| compound | symmetry | system | theory | remark | calculated bandgap energy [eV] | measured |
|---|---|---|---|---|---|---|
| LiCuGa2Se2S2 | C2 | +2.4% biaxial strain in the (010) plane | DFT (LDA) | - | 1.09 | - |
| LiBC | P6$_3$/mmc | - | DFT (r2SCAN) | - | 1.09 | - |
| K$_3$RaCu$_7$S$_6$ | C2/m | - | DFT (r2SCAN) | - | 0.31 | - |
| C11H11NO4 | P-1 | - | hybrid DFT (HSE06) | - | 2.99 | - |
| Ba$_3$NiGe$_2$O$_8$ | P-3m1 | - | hybrid DFT (HSE06) | - | 5.18 | - |
| Eu$_2$CuGe$_4$O$_{12}$ | P-1 | - | hybrid DFT (HSE06) | - | 3.10 | - |
| C$_8$H$_{15}$Cl$_3$N$_2$O$_4$ | P2$_1$ | - | hybrid DFT (HSE06) | - | 5.89 | - |
| YbMgAu | Pnma | - | DFT (r2SCAN) | - | 0.00 | - |
| WMo$_2$Te$_6$ | P3m1 | - | hybrid DFT (HSE06) | - | 1.22 | - |
| K$_2$CaH$_4$ | I4/mmm | - | hybrid DFT (HSE06) | - | 4.56 | - |
| BaRhSi | P213 | - | DFT (LDA) | - | 0.00 | - |
| C$_8$H$_{12}$Br$_4$ | P2$_1$/c | - | hybrid DFT (HSE06) | - | 5.87 | - |
| C12H11BNF3 | P1 | - | r²SCAN+D4 | - | 1.92 | - |
| RbSnCl$_3$ | Amm2 | (010) surface plane, 11.4 Å film | DFT (PBEsol) | doubtful: the cells may differ in a second way, such as a distortion that only some of them made, so their differences needn't come from the stated change | 2.39 | - |
| Cs3LiHg2F9 | P-3m1 | - | hybrid DFT (HSE06) | - | 0.00 | - |
| SnGeSe4 | Cmmm | - | HSEsol | - | 0.00 | - |
| PbSnTe$_2$ | R-3m | - | r²SCAN+rVV10 | - | 0.52 | - |
| Nb$_2$RuTe$_4$ | C2/m | - | hybrid DFT (HSE06) | - | 0.00 | - |
| PbGa2O4 | Ama2 | - | hybrid DFT (HSE06) | - | 4.78 | - |
| Tl2Ba2CaCu2O8 | I4/mmm | - | hybrid DFT (HSE06) | - | 0.00 | - |
| C$_8$H$_{14}$O$_4$ | P1 | +1% biaxial strain in the (010) plane | TASK | - | 6.11 | - |
| ZrTa2C3 | I4/mmm | +2.4% uniaxial strain along [100] | DFT (PBEsol) | - | 0.00 | - |
| Ru$_2$CoNi$_2$Al$_3$ | R3m | +3% uniaxial strain along [1-100] | HSEsol | - | 0.00 | - |
| CdIn2Ga2P4Se | R3m | - | G0W0 with spin-orbit coupling | - | 1.42 | - |
| Na2YbWO4(PO4) | Ibca | - | hybrid DFT (HSE06) | - | 5.00 | - |
| MgNi$_4$In | F-43m | - | DFT (r2SCAN) | - | 0.00 | - |
| C$_{11}$H$_{14}$O$_5$ | P2$_1$ | - | hybrid DFT (HSE06) | - | 4.67 | - |
| (NH$_4$)$_2$S$_2$O$_8$ | P2$_1$/c | - | hybrid DFT (HSE06) | - | 6.30 | - |
| Li2In2Te3S | C2 | - | r²SCAN+rVV10 | - | 1.88 | - |
| MgLa2TiO6 | R-3 | - | DFT (PBEsol) | - | 3.25 | - |
| monoclinic SiAs | - | - | HSE06+D3(BJ) | - | 1.19 | band gap 1.45 eV (powder, diffuse reflectance) |
| ordered CaZr$_{0.25}$Ti$_{0.75}$GeO$_5$ | P-1 | - | hybrid DFT (HSE06) | - | 4.64 | - |